At the r2SCAN meta-GGA level, NbAlSr2O6 [Fm-3m] shows a theoretical minimum direct band gap of 3.496 eV.
According to HISS+SOC, ZnCd2CaTe4 [I-4] has a theoretical minimum direct band gap of 2.073 eV.
According to HSE06 hybrid DFT, SnCdF6 [P312] has a theoretical minimum direct band gap of 6.441 eV.
At the r2SCAN meta-GGA level, an isolated sheet of TiHfS2Se2 [Pm] (3 layers thick) shows a theoretical minimum direct band gap of 0.228 eV.
At the HISS level, ZrHf2SSe5 [P3m1] (using the Hf2TiSSe5 cell parameters) shows a theoretical minimum direct band gap of 2.157 eV.
At the AM05 level, LaSeO3H [P21/m] shows a theoretical minimum direct band gap of 2.921 eV.
At the evGW@r2SCAN level, Y2MgGeO6 [R-3] shows a theoretical minimum direct band gap of 7.856 eV.
According to HSE06 hybrid DFT, AgKF2 [P6_3/mmc] ((11-20) in-plane biaxial strain of -3%) has a theoretical minimum direct band gap of 4.018 eV.
At the HISS level, AlLiSi2O6 [C2/c] shows a theoretical minimum direct band gap of 8.829 eV.
At the HISS level, SnZrBa2O6 [Fm-3m] (at a pressure of 3 GPa) shows a theoretical minimum direct band gap of 7.116 eV. Experimentally, BaZr0.5Sn0.5O3 (alloy, Pm-3m) at ambient pressure has a band gap of 4.2 eV (UV-vis diffuse reflectance at room temperature).
According to HSE06 hybrid DFT, the (311) face of fluorite-type RaF2 (9.5 Å slab) has a theoretical minimum direct band gap of 6.264 eV.
According to GLLB-SC, GeSiO4 [Fdd2] has a theoretical minimum direct band gap of 7.842 eV.